Formula & Space group & System & experiment & Method & Sommerfeld coefficient γ [mJ/(mol K²)] \\
\hline
orthorhombic LuMn$_2$B$_6$ & No. 71 & - & - & PBEsol+DMFT & 23.211 \\
tetragonal RuFe$_2$ZnC & No. 123 & under uniaxial strain of +3.6% in the [001] direction, other dimensions fixed & - & PBEsol+DMFT & 96.30 \\
VS & Pnma & (010) surface, 6.3 Å film & - & PBEsol+DMFT & 11.204 \\
monoclinic TaNi$_7$ & No. 12 & - & - & PBEsol+DMFT & 35.040 \\
tetragonal NbMoGa$_6$ & No. 123 & - & - & PBEsol+DMFT & 17.128 \\
rhombohedral Fe$_6$NO & No. 148 & - & - & PBEsol+DMFT & 151.36 \\
hexagonal W$_2$Mo$_3$C$_5$ & No. 187 & - & - & PBEsol+DMFT & 4.71 \\
hexagonal NbCo$_2$ & No. 194 & +1.6% biaxial strain parallel to (0001), zero out-of-plane strain & unstrained NbCo2 (MgCu2 type, Fd-3m): Sommerfeld coefficient = 18.9 mJ/(mol K²) & PBEsol+DMFT & 17.952 \\
tetragonal Co$_4$Al$_3$Si & No. 123 & pressurized to 2.5 GPa & - & PBEsol+DMFT & 22.272 \\
Ti4Co7Ni & P2/m & at 10 GPa & - & PBEsol+DMFT & 56.89 \\
Co3Fe & Pmmn & - & - & PBEsol+DMFT & 48.64 \\
orthorhombic Ni$_5$In & No. 65 & - & - & PBEsol+DMFT & 48.540 \\
S$_{2}$Te$_{2}$VW & No. 156 & using the NbWS$_{2}$Te$_{2}$ cell parameters & - & PBEsol+DMFT & 26.796 \\
rhombohedral CoPdNi$_2$ & No. 160 & - & - & PBEsol+DMFT & 80.36 \\
CrMn2Ni & Fm-3m & - & - & PBEsol+DMFT & 60.08 \\
orthorhombic Mn$_3$P & No. 63 & uniaxially strained by -1.6% along [010] & unstrained Mn3P (I-4): Sommerfeld coefficient = 104 mJ/(mol K²) & PBEsol+DMFT & 52.36 \\